Experiment gives CSi (F-43m) a = 4.358 Å (β). DFT (r2SCAN) gives 3C-CSi a cell parameter a of 4.355 Å.

Measurements on Pb2MnO4 (P-421c) find a = 12.773, c = 5.142 Å (diffraction). optB86b-vdW gives Pb2MnO4 [P-421c] a cell parameter a of 12.821 Å and a c lattice constant of 5.153 Å.

HSE06+D3 predicts that Cl3GeH4N [R3, #146] (pressure: 0.5 GPa) has a cell parameter a of 7.076 Å, a c lattice constant of 10.87 Å, a volumetric mass density of 2.082 g/cm^3, an avg. NN distance r_NN of 1.588 Å, a smallest first-neighbour distance of germanium of 2.357 Å and a longest Ge–X distance (X = first-shell neighbor) of 2.357 Å.

HSE06+D3 predicts that GeILaZn [R-3m, #166] ((0001) biaxial strain, ε = +1.2%) has a cell parameter a of 4.396 Å, a c lattice constant of 43.05 Å, a volumetric mass density of 5.585 g/cm^3, an avg. NN distance r_NN of 2.889 Å, a smallest first-neighbour distance of zinc of 2.627 Å and a longest Zn–X distance (X = first-shell neighbor) of 2.635 Å.

In the lab, LuTaO4 (phase not stated) shows a density of 9.75 g/cm³. DFT (r2SCAN) gives M-type LuTaO4 [C2/c] a cell parameter a of 6.936 Å, a length of lattice vector b of 10.85 Å, a c lattice constant of 5.038 Å, a volumetric mass density of 9.752 g/cm^3, an avg. NN distance r_NN of 1.959 Å and a ∠(a, c) of the conventional cell of 131.0 degrees.

DFT (r2SCAN) predicts that ZnV2Se4 [C2/m] (+1.5% biaxial strain in the (001) plane) has a cell parameter a of 13.91 Å, a length of lattice vector b of 3.503 Å, a c lattice constant of 6.095 Å, a volumetric mass density of 6.057 g/cm^3, an avg. NN distance r_NN of 2.507 Å and a smallest first-neighbour distance of selenium of 2.459 Å.

DFT (r2SCAN) predicts that InRbS4Y2 [P-6m2, #187] ((11-20) biaxial strain, ε = +2%) has a cell parameter a of 4.070 Å, a c lattice constant of 15.47 Å, a volumetric mass density of 3.850 g/cm^3, an avg. NN distance r_NN of 2.899 Å, a smallest first-neighbour distance of yttrium of 2.764 Å and a longest Y–X distance (X = first-shell neighbor) of 2.794 Å.

DFT (r2SCAN) predicts that a B dopant on a P site (B_{P}) (site 1 of 2) in FLa4P3 [Cmmm, #65] (1/12 substitution) has a cell parameter a of 8.397 Å, a length of lattice vector b of 11.78 Å, a c lattice constant of 4.213 Å, an average bond length at the dopant site (6 nearest neighbors) of 2.774 Å and a relative change in volume per atom of 0.779 %.

As measured, IrNb (P4/mmm) has a = 2.848, c = 3.863 Å (diffraction). revPBE+D3 gives CuAu-type IrNb a cell parameter a of 2.826 Å and a c lattice constant of 3.841 Å.

Experimentally, unstrained Ti (α (hcp), P63/mmc) has a density of 4.54 g/cm³ (293 K). Experimentally, unstrained Ti (α, hcp, P63/mmc) has a = 2.95, c = 4.683 Å (commercially pure). DFT-PBEsol gives alpha-Ti (uniaxial strain ε = -2.4% along [1-100]) a cell parameter a of 2.856 Å, a c lattice constant of 4.618 Å, a volumetric mass density of 4.795 g/cm^3, an avg. NN distance r_NN of 2.838 Å, a smallest first-neighbour distance of titanium of 2.838 Å and a longest Ti–X distance (X = first-shell neighbor) of 2.928 Å.

DFT (r2SCAN) gives AlMg2Zn3 [R-3m, #166] ((0001) biaxial strain, ε = +0.8%) a cell parameter a of 5.250 Å, a c lattice constant of 12.69 Å, a volumetric mass density of 4.469 g/cm^3, an avg. NN distance r_NN of 2.748 Å, a smallest first-neighbour distance of zinc of 2.602 Å and a longest Zn–X distance (X = first-shell neighbor) of 2.625 Å.

hybrid DFT (HSE06) predicts that MgCd3O4 [Pmmm] (-1.5% biaxial strain in the (001) plane) has a cell parameter a of 3.193 Å, a length of lattice vector b of 4.558 Å, a c lattice constant of 6.664 Å, a volumetric mass density of 7.285 g/cm^3, an avg. NN distance r_NN of 2.242 Å and a smallest first-neighbour distance of cadmium of 2.277 Å.

DFT (r2SCAN) predicts that BaCaFeO6Sr [F-43m, #216] has a cell parameter a of 8.140 Å, a volumetric mass density of 5.133 g/cm^3 and an avg. NN distance r_NN of 2.084 Å.

HSE06+D3 predicts that La2GeCl2 [R-3m] (+0.8% biaxial strain in the (0001) plane) has a cell parameter a of 4.391 Å, a c lattice constant of 28.32 Å, a volumetric mass density of 4.437 g/cm^3, an avg. NN distance r_NN of 2.980 Å, a smallest first-neighbour distance of lanthanum of 2.962 Å and a longest La–X distance (X = first-shell neighbor) of 3.056 Å.

DFT (r2SCAN) predicts that a Sn dopant on a Sb site (Sn_{Sb}) (site 2 of 3) in AuLa2Sb4 [P-4m2, #115] (with 25% tin) has a cell parameter a of 4.506 Å, a c lattice constant of 10.07 Å, an average bond length at the dopant site (8 nearest neighbors) of 3.333 Å and a relative change in volume per atom of -0.128 %.

DFT (r2SCAN) gives CCo2Sc [P6222, #180] (pressure: 5 GPa) a cell parameter a of 4.673 Å, a c lattice constant of 6.985 Å, a volumetric mass density of 6.594 g/cm^3, an avg. NN distance r_NN of 2.038 Å, a smallest first-neighbour distance of carbon of 1.847 Å and a longest C–X distance (X = first-shell neighbor) of 1.847 Å.